With r²SCAN, we obtain for orthorhombic Pt₃Sb₂ [Ibam] a spectral extent of optical hyperbolicity of 0.00 eV and a mean imaginary dielectric constant ε₂ due to interband transitions at wavelengths of 800 to 2500 nm of 41.
With r²SCAN, we obtain for monoclinic La₂NSeF [C2/m] a first-neighbor distance r(La–N) of 2.34 Å, a first-neighbor distance r(La–F) of 2.51 Å and a first-neighbor distance r(La–Se) of 3.09 Å.
With r2SCAN+U, we obtain for triclinic CrSiF₆ [P1̄] a site-resolved magnetic moment (Cr) of 3.19 μ_B.
With r2SCAN+rVV10, we obtain for the Y₂O₃ (110)–Zn (0001) interface (remark: this method failed a lab check: a work of adhesion's change between two substrates) an interfacial cleavage energy of 1.08 J/m^2, a work of adhesion (capped at twice the metal surface energy) of 1.08 J/m^2 and a contact angle θ of 30 deg.
With r²SCAN, we obtain for orthorhombic Sr₂Ir₃Al₉ [Cmcm] (remark: metallic, and in good metals electrons carry most of the heat) a B/G of 1.52, a speed of sound (longitudinal) of 5.59 km s⁻¹, a transverse acoustic velocity of 3.31 km s⁻¹, a mean sound speed of 3.66 km s⁻¹, a θ_Debye of 419 K and a κph,min of 1.0 W m-1 K-1.
Calculations on monoclinic Cs₂Te₂S [Cc] with r2SCAN+rVV10 yield a net magnetization of 0.00 μ_B/atom.
Calculations on AgAlS2 [R-3m] with r²SCAN yield an average Ag vibrational frequency ωav of 81 cm⁻¹, an average Al vibrational frequency ωav of 289 cm⁻¹ and an average S vibrational frequency ωav of 283 cm⁻¹.
Calculations on rhombohedral Ba₂Pt₆SiAs [R3̄m] with r²SCAN yield an electric field gradient Vzz at As of -1.45 ×10²¹ V/m², an asymmetry parameter η of the As EFG tensor of 0.00, a magnitude of CQ(As) of 10.9 MHz and a highest NQR transition frequency for As of 5.45 MHz.
Calculations on orthorhombic C₄H₂BrIN₂ [Pnma] with r2SCAN+rVV10 yield an electric field gradient Vzz at I of 109 ×10²¹ V/m², an asymmetry parameter η of the I EFG tensor of 0.15, a magnitude of CQ(I) of 1807 MHz, a highest NQR transition frequency for I of 540 MHz, an electric field gradient Vzz at Br of 77.6 ×10²¹ V/m² and an asymmetry parameter η of the Br EFG tensor of 0.04.
With r²SCAN, we obtain for rhombohedral BaNi₂Ir [R3m] an interband contribution to ε2 at 3 eV of 11 and an interband contribution to ε2 at 5 eV of 5.8.
Calculations on PbGa2Br4 [Cmmm] with r2SCAN with spin–orbit coupling yield a valence-band spin-splitting energy of 0.00 meV, a valence-band spin-splitting coefficient α of 0.00 eV Å, a conduction-electron spin splitting of 0.00 meV and a linear spin-splitting coefficient of the conduction band of 0.00 eV Å.
Calculations on Sr3Mn2N4 [Pnna] with r²SCAN yield a density of states effective mass for electrons of 6.6 mₑ, a CB effective density of states at 300 K of 4.2e+20 cm⁻³, an energy offset of the next same-spin conduction band of 0.00 eV, a mh of 1.6 mₑ, a mh* (DOS) of 1.6 mₑ and an effective valence band density of states (300 K) of 5.2e+19 cm⁻³.
With r²SCAN, we obtain for Ge2Sn [Imm2] (remark: metallic, and in good metals electrons carry most of the heat; the lattice part leaves out scattering by electrons, so may be too high) a softest optical mode frequency at q = 0 (negative if unstable) of 59.82 cm⁻¹, an average κL at 300 K of 25.19 W m-1 K-1 and a mean phonon thermal conductivity κph at 300 K, excluding phonon-isotope scattering of 27.27 W m-1 K-1.
Calculations on cubic Mn₂CoGe [F4̄3m] ((001) plane strained biaxially by -3%) with PET-OMat-S (machine-learned potential) yield a softest optical mode frequency at q = 0 (negative if unstable) of 204.4 cm⁻¹.
Calculations on orthorhombic AgHgSI [Pmma] ((001) plane strained biaxially by +1.6%) with r²SCAN yield a lattice parameter along the a axis of 10.46 Å, a b of 4.729 Å, a cell parameter along the c axis of 9.743 Å, a D_calc of 6.441 g/cm^3, an avg. NN distance rNN of 2.587 Å and a minimum first-shell distance around S of 2.395 Å. When AgHgSI (Pmma) is measured, a = 10.159, b = 4.648, c = 9.849 Å (diffraction, on the paper's own axes). When unstrained AgHgSI (low-temperature orthorhombic) is measured, the density is 6.68 g/cm³ (X-ray density).
Calculations on tetragonal Sr₂Ir₃CuGe₄ [P4̄m2] with r²SCAN yield a computed bandgap of 0.00 eV.
With r²SCAN, we obtain for Ba2Ir2As2N [P-1] a resistivity–mean free path product along the worst axis of 82.9 ×10⁻¹⁶ Ω m².
With PET-OMat-S (machine-learned potential), we obtain for LaAg2Al2 [I4/mmm] a shear modulus (VRH average) of 26.10 GPa, a Hill Young's modulus EH of 70.10 GPa, an elastic tensor component C11 of 109.2 GPa, an elastic tensor component C12 of 49.20 GPa, an elastic tensor component C13 of 64.54 GPa and an elastic tensor component C33 of 93.34 GPa.
Calculations on monoclinic Sr₆IrAu [C2/m] with r2SCAN+rVV10 yield a stiffness coefficient c46 of 0.3 GPa.
With r²SCAN, we obtain for Zr4PtCu [I422] (-1% biaxial strain in the (100) plane) a cell parameter along the c axis of 5.232 Å, a D_calc of 8.844 g/cm^3, an avg. NN distance rNN of 2.753 Å, a minimum first-shell distance around Cu of 2.616 Å, a longest center-to-vertex distance in the Cu coordination polyhedron of 2.854 Å and a perpendicular strain ε⊥ along the (100) normal of 1.278 %.
With r²SCAN, we obtain for LiScSi2O6 [C2/c] (remark: has imaginary modes) a most negative phonon frequency of -28 cm⁻¹, a max. phonon frequency of 1166 cm⁻¹ and a highest zone-center longitudinal optical phonon frequency of 1166 cm⁻¹.
With HSE, we obtain for pyrochlore Bi₂Sn₂O₇ a computed bandgap of 3.83 eV. When Bi2Sn2O7 (phase not stated) is measured, the optical gap is 2.79 eV (powder, direct-transition Tauc plot, UV-vis diffuse reflectance).
With r2SCAN with spin–orbit coupling, we obtain for monoclinic Cu₂ZnSnTe₂Se₂ [C2] (remark: The undoped crystal's own electrons and holes change the coefficient by 10 μV/K or more up to 10¹⁹ per cm³ at 300 K, up to 10²⁰ at 600 K and up to 10²⁰ at 900 K, and the second set's often at heavier doping and lower temperature too. Those values, of which some even have their sign reversed, hang on the gap, and on giving electrons and holes the same relaxation time. r2SCAN usually makes a gap too narrow. HSE06 gives these bands a gap of 0.50 eV) an intrinsic σ/τ along the most conductive axis at 300 K of 0.74 ×10¹⁸ per Ω m s, an intrinsic σ/τ along the most conductive axis at 600 K of 3.0 ×10¹⁸ per Ω m s, an intrinsic σ/τ along the most conductive axis at 900 K of 6.4 ×10¹⁸ per Ω m s, an undoped electrical conductivity normalised by relaxation time τ (second principal axis, 300 K) of 0.65 ×10¹⁸ per Ω m s, an undoped electrical conductivity normalised by relaxation time τ (second principal axis, 600 K) of 2.8 ×10¹⁸ per Ω m s and an undoped electrical conductivity normalised by relaxation time τ (second principal axis, 900 K) of 6.1 ×10¹⁸ per Ω m s.
With r2SCAN+U, we obtain for orthorhombic Ca₇Cu₈NiO₁₆ [Amm2] a K0 of 119 GPa.